Calculated properties

SnSe2 (0001) [P-3m1] with a Rb2O (100) [Fm-3m] overlayer by r2SCAN+rVV10 -> work per unit area to separate the interface into two free surfaces 0.620 J/m², shortest distance across the interface 3.42 Å, interfacial dipole energy -3.95 eV
(NH4)2(N2H6)(SO4)2 (#2) by HSE -> calculated band gap Eg 7.39 eV
CoBe3 (#139) by r²SCAN -> abs. cross section per particle volume (small sphere in water, 400–700 nm) 13 μm²/μm³, abs. cross section per particle volume (small sphere in water, 700–1350 nm) 5.8 μm²/μm³
Pb(111) on TiN(001) (rock salt structure) by r2SCAN+rVV10 -> reversible work per unit area to separate the interface into two free surfaces 0.940 J/m², work of adhesion (capped at twice the metal surface energy) 0.931 J/m², Young's contact angle 0 deg, interfacial distance 3.02 Å
Rh(Se2O5)(SeO4) (Cc) by r²SCAN -> B0 54 GPa
InAl3BP5 (#160) by PET-MAD-S 1.6 (machine-learned potential) -> lowest optical phonon frequency at Γ (imaginary shown as negative) 52.48 1/cm
Cs4Na4Tl4BiSb3 (R3m) by HSE -> calculated min. direct gap 1.135 eV
HfS3 (#11), at a temperature of 300 K by r2SCAN+rVV10 -> wavenumber below which vibrational modes carry 50% of the heat current 55 1/cm, wavenumber below which vibrational modes carry 90% of the heat current 135 1/cm
MnPdCu6 (P-6m2) by r2SCAN+SOC -> net spin magnetization 0.50 T
MnGe (#221) by r2SCAN+SOC -> N(E) within ~0.2 eV of EF 0.776 states/eV per atom, maximum spin magnetic moment on a single atom 3.918 Bohr magnetons, magnitude of the largest atomic orbital magnetic moment 0.018 Bohr magnetons [measured: MnGe (B20 cubic, P213): ordered moment = 1.83 μB (for Mn, 10 K, neutron powder diffraction)]
Y5Mn2C7 (Cmmm) by r²SCAN -> Y 4d PDOS at EF (states/eV/Y atom) 0.16, Mn 3d PDOS at EF (states/eV/Mn atom) 0.32, C 2p PDOS at EF (states/eV/C atom) 0.070
Au3Cu (Pmmn), -0.8% biaxial strain in the (001) plane by HSE -> calculated band gap Eg 0.00 eV [measured: unstrained Au3Cu (ordered L1_2, Pm-3m): band gap = 0 eV (metallic, no gap)]
InAl4P3As2 (Imm2) by rSCAN -> hole eff. mass (directional harmonic avg.) 0.321 m_e
C2H9FeNO7P2 (#2) by r2SCAN+U+rVV10 -> calculated band gap Eg 3.55 eV
Ti3TaSn2 (#65) by r²SCAN -> Fermi-level density of states 0.60 per eV per atom
BAl3P3As (Pmm2) by PBEsol+D3 -> calculated band gap Eg 0.78 eV
K2AuP (#63) by HSE -> calculated band gap Eg 1.49 eV
Ni3Sn-type ZrNi3 by r²SCAN -> imaginary part of the interband dielectric function at 0.5 eV 19, imaginary part of the interband dielectric function at 0.75 eV 29, imaginary part of the interband dielectric function at 1 eV 30, imaginary part of the interband dielectric function at 1.25 eV 37, imaginary part of the interband dielectric function at 1.5 eV 47, imaginary part of the interband dielectric function at 2 eV 33
Sb38Te37Ge25 glass by r2SCAN+rVV10 (remark: a learned potential made the glass) -> density 5.80 g/cc
YTaN2O (#42) by MACE-MPA-0 (machine-learned potential) -> lowest optical phonon frequency at Γ (imaginary shown as negative) -126.3 1/cm
Zr5Ni4P4 (I4/m) by r²SCAN -> elastic stiffness constant C11 293 GPa, elastic stiffness constant C12 109 GPa, elastic stiffness constant C13 122 GPa, elastic stiffness constant C33 292 GPa, elastic stiffness constant C44 113 GPa, elastic stiffness constant C66 96.3 GPa
Nb4Al (#69) by r²SCAN -> lattice parameter a 3.407 Å, lattice constant b 4.439 Å, lattice parameter c 23.19 Å, density 7.549 g/cc, average distance from each atom to its closest neighbor 2.794 Å
Nb4BC2 (#63), neutral vacant C site, carbon-rich environment by r²SCAN -> ΔEf without atomic relaxation 2.25 eV, variation of the total magnetic moment 0.0 Bohr magnetons
ScPdIn5 (#123) by r²SCAN -> L* (CIELAB colour) 85, CIE 1976 a* coordinate -2, CIELAB b* 8, chroma C* 8
Te47Se34Ge19 glass by r2SCAN+rVV10 (remark: a learned potential made the glass; its conductivities tend to be high) -> Cahill-Pohl minimum thermal conductivity at 300 K 0.24 W/m-K, Cahill-Pohl lower limit to the thermal conductivity at high T 0.25 W/m-K, longitudinal speed of sound 2.21 km/s, transverse sound velocity vt 1.19 km/s
La2TiO5 (001) [Pnma] with a GaGeTe (0001) [R-3m] overlayer by r2SCAN+rVV10 -> work per unit area to separate the interface into two free surfaces 0.30 J/m², shortest distance across the interface 3.35 Å, interfacial dipole energy 0.30 eV
Be2Nd2SiO7 (P-421m) by r²SCAN -> net magnetization 0.50 μB per atom [measured: saturation moment per atom = 0.2033 μB (2 K, field-saturated magnetisation at 12 T)]
Rb2CmO3 (#12) by r²SCAN -> V/N 18.9 Å^3/atom
monoclinic WO3 (P21/c) by r²SCAN (remark: doubtful: this method may have relaxed the cell to another structure than the given one; without LO-TO splitting) -> highest-frequency Γ mode without LO–TO splitting 1080 1/cm
Co2V2O7 (#14) by r2SCAN+U -> hull distance 0.0 meV per atom, density 4.28 g/cc
W2Co3Cu (R-3m), on the lattice of Nb2Co3Cu by r²SCAN (remark: doubtful: the cells may be in different spin or electronic states, so their differences needn't come from the stated change) -> lowest optical phonon frequency at Γ (imaginary shown as negative) 87.03 1/cm
Yb2InGe2 (#127) by r²SCAN -> L* (CIELAB colour) 76, CIE 1976 a* coordinate -1, CIELAB b* -2, chroma C* 2